Computed values

Q: What does r²SCAN+rVV10 give for BaPtBiAs (Cmcm, no. 63)?
A: The worst-axis resistivity scaling figure of merit ρ0 × λ is 39.8 ×10⁻¹⁶ Ω m².

Task: estimate the r2SCAN result for ordered ZnS0.4Se0.6 (Imm2, no. 44) (+1.2% uniaxial strain along [010]).
Answer: wavenumber of the lowest-lying optical phonon at the Brillouin zone centre (negative if imaginary) 57.61 cm-1, mean high-frequency relative permittivity 6.017 and polarization-averaged long-wavelength refractive index 2.453

Task: estimate the r²SCAN+rVV10 result for a neutral Te vacancy in Tl9SmTe6 (I4/m, no. 87) (site 8h at 0.17 0.65 0, Te-rich).
Answer: defect formation energy 2.65 eV

Task: estimate the HSE06 with r²SCAN's spin-orbit shift result for a WS2/ZnPS3 van der Waals heterostructure.
Answer: theoretical bandgap of ZnPS3 3.430 eV and theoretical bandgap of WS2 2.044 eV

Task: estimate the PBEsol result for SrPbF6 (strontium hexafluoroplumbate) (R-3, no. 148) (remark: doubtful: two programs disagree under PBEsol).
Answer: average volume per atom 21.5 Å³ per atom
Experiment gives SrPbF6 (P42/mmc) a volume of 15.20 Å³/atom (diffraction).

Task: estimate the r²SCAN+U result for Mg3FeAl12Si4O24(BO3)4 (Pm).
Answer: ⟨V_Bader⟩(Mg) 5.0 Å³, ⟨V_Bader⟩(Fe) 11.5 Å³, ⟨V_Bader⟩(Al) 3.3 Å³, ⟨V_Bader⟩(Si) 2.8 Å³, ⟨V_Bader⟩(B) 1.6 Å³ and ⟨V_Bader⟩(O) 15.2 Å³

Q: What does r²SCAN+rVV10 give for NbSe2Cl2 (P-1, no. 2) (at 300 K)?
A: The median heat-carrier MFP is 56 nm, the median group velocity of heat-carrying phonons is 2.5 km/s and the κ-weighted median phonon relaxation time is 19 ps.

Q: What does HSE06 give for Ca2V2O7 (calcium pyrovanadate) (C2/m, no. 12)?
A: The theoretical band-gap energy is 4.78 eV.
When Ca2V2O7 (P-1) is measured, the band gap is 2.67 eV (powder, UV-visible absorption edge).

Task: estimate the r2SCAN result for CaLaNiCu (Amm2, no. 38) (remark: without LO-TO splitting).
Answer: highest-frequency Γ mode without LO–TO splitting 178 cm-1

Q: What does r2SCAN give for RhPt (Pmmn)?
A: The interband imaginary permittivity ε″ at 0.5 eV is 222, the interband imaginary permittivity ε″ at 0.75 eV is 88, the interband imaginary permittivity ε″ at 1 eV is 61, the interband imaginary permittivity ε″ at 1.25 eV is 47, the interband imaginary permittivity ε″ at 1.5 eV is 37 and the interband imaginary permittivity ε″ at 2 eV is 26.

Q: What does HSE06 give for PuIF (P4/nmm)?
A: The theoretical min. direct gap is 0.63 eV.

Q: What does r²SCAN+rVV10 give for Sn3As2S6 (P-3, no. 147)?
A: The shortest As–S distance is 2.27 Å and the shortest Sn–S distance is 2.87 Å.

Task: estimate the r2SCAN result for LaGa2 (P6/mmm) (remark: metallic, and in good metals electrons carry most of the heat).
Answer: Wiedemann–Franz estimate of κe at T = 300 K 14 W/m-K, bulk-to-shear modulus ratio 1.26, longitudinal elastic wave velocity (vl) 4.83 km/s, speed of sound (transverse waves) 2.99 km/s, mean acoustic wave velocity 3.30 km/s, θD 341 K and κ_min 0.72 W/m-K

Task: estimate the HSE06 + spin-orbit coupling result for p-type transport in Zn2Sn2AsP3 (C2, no. 5).
Answer: Seebeck coefficient at 600 K and a carrier concentration of 1e+18 cm⁻³ 581 μV/K, Seebeck coefficient at 600 K and a carrier concentration of 1e+19 cm⁻³ 385 μV/K, Seebeck coefficient at 600 K and a carrier concentration of 1e+20 cm⁻³ 208 μV/K and Seebeck coefficient at 600 K and a carrier concentration of 1e+21 cm⁻³ 74 μV/K

Task: estimate the r²SCAN + spin-orbit coupling result for p-type transport in hafnium indium carbide MAX phase (remark: The undoped crystal's own electrons and holes change the coefficient by 10 μV/K or more up to 10²¹ per cm³ at 300 K, up to 10²¹ at 600 K and up to 10²¹ at 900 K, and the second set's often at heavier doping and lower temperature too. Those values hang on the overlap, and on giving electrons and holes the same relaxation time. r2SCAN can close a real gap).
Answer: Seebeck coefficient at 300 K and a carrier concentration of 1e+18 cm⁻³ 1 μV/K, Seebeck coefficient at 300 K and a carrier concentration of 1e+19 cm⁻³ 1 μV/K, Seebeck coefficient at 300 K and a carrier concentration of 1e+20 cm⁻³ 1 μV/K and Seebeck coefficient at 300 K and a carrier concentration of 1e+21 cm⁻³ 2 μV/K

Q: What does r²SCAN+rVV10 with HSE06 band edges give for the Te self-interstitial in BaAl2Te4 (P4/nbm, no. 125)?
A: The luminescence band width at 300 K for capture of a hole by the defect with charge +1 is 0.38 eV.

Task: estimate the r²SCAN + spin-orbit coupling result for CaSb10O10S6 (C2/c, no. 15).
Answer: magnitude of the valence-band spin splitting 0.00 meV, spin-splitting parameter α of the valence band 0.00 eV Å, spin splitting of the conduction band 0.00 meV and SOC-induced spin-splitting parameter α (conduction band) 0.00 eV Å

Q: What does r2SCAN give for the (1 0 1) surface of Cs2WO4 (cesium tungstate) (Pnma, no. 62) (outermost layer O, subsurface O)?
A: The position of filled surface states above the valence band edge is 0.63 eV, the bulk CBM minus lowest unoccupied surface-state energy is 0.16 eV and the tensile surface stress τ averaged over in-plane directions is 0.0 N/m.

Task: estimate the r2SCAN result for the (11-20) surface of AuAlS2 (P63/mmc) (ending in AuAlS2 over AuAlS2).
Answer: surface energy per unit area 0.54 J/m2

Q: What does r2SCAN give for a self-localized hole in CdGa4As4Se (R3m, no. 160) (remark: no self-trapped carrier was found)?
A: The trapping energy is 0.00 eV.

Q: What does r²SCAN+rVV10 give for PF3 (trifluorophosphine) (Pnma, no. 62)?
A: The average volume per atom is 16.2 Å³ per atom.

Q: What does r²SCAN+U give for BaNi(PO4)2 (C2/m, no. 12)?
A: The C44 is 45.6 GPa, the C55 is 44.6 GPa, the C66 is 54.8 GPa, the C15 is -20.0 GPa, the C25 is -11.5 GPa and the C35 is -17.8 GPa.

Q: What does PET-MAD-S 1.6 (machine-learned potential) give for Be3CuSe2Te2 (C2)?
A: The aggregate shear-wave velocity VS is 2.449 km/s and the θD from elastic constants is 297.0 K.

Q: What does r²SCAN+rVV10 give for Nd7AsBr12 (R-3)?
A: The ⟨V_Bader⟩(Nd) is 21.5 Å³, the ⟨V_Bader⟩(As) is 32.1 Å³ and the ⟨V_Bader⟩(Br) is 38.4 Å³.

Task: estimate the MS-B86bl result for BaAg2As2 (I4/mmm, no. 139).
Answer: average volume per atom 23.4 Å³ per atom
In the lab, BaAg2As2 (I4/mmm) shows a volume of 23.02 Å³/atom (295 K, diffraction).

Q: What does HSE06 give for Ca2LaBiO6 (R-3) (remark: without LO-TO splitting)?
A: The highest-frequency Γ mode without LO–TO splitting is 643 cm-1.

Task: estimate the r2SCAN result for B2NP (P-4m2).
Answer: wavenumber of the lowest-lying optical phonon at the Brillouin zone centre (negative if imaginary) 269.8 cm-1, direction-averaged lattice contribution to the thermal conductivity at 300 K 80.60 W/m-K, κL (⊥ c, 300 K) 88.13 W/m-K, c-axis lattice thermal conductivity at 300 K 65.53 W/m-K and average lattice thermal conductivity of the isotopically pure crystal at 300 K 84.97 W/m-K

Task: estimate the r2SCAN result for Pd5Ga2Al (Pbam, no. 55).
Answer: interband imaginary permittivity ε″ at 3 eV 9.8 and interband imaginary permittivity ε″ at 5 eV 7.1

Q: What does perturbation theory (r²SCAN) give for PtS2 (P-3m1)?
A: The ε∞ (AMSET input) is 14.9.

Q: What does Boltzmann equation in r²SCAN+rVV10, with K's mass set to 87.6 give for K2MnSe2 (Ibam, no. 72) (temperature: 300, mass of: K, mass: 87.6) (remark: without scattering by spins)?
A: The r2SCAN lattice thermal conductivity κ_lat in the b direction at 300 K from the Boltzmann transport equation with one element's mass altered is 0.75 W/m-K and the c-axis lattice thermal conductivity at 300 K from the Boltzmann transport equation in r2SCAN with the atomic mass of one element altered is 1.74 W/m-K.

Task: estimate the PBEsol result for hexagonal close-packed ruthenium metal (+1.5% uniaxial strain along [0001]) (remark: without LO-TO splitting).
Answer: highest-frequency Γ mode without LO–TO splitting 245 cm-1

Task: estimate the r2SCAN result for hexagonal-diamond germanium.
Answer: Vzz at the Ge nucleus 0.92 ×10²¹ V/m², germanium electric field gradient (EFG) asymmetry parameter 0.00, magnitude of CQ(Ge) 4.37 MHz and max. NQR freq. (Ge) 0.728 MHz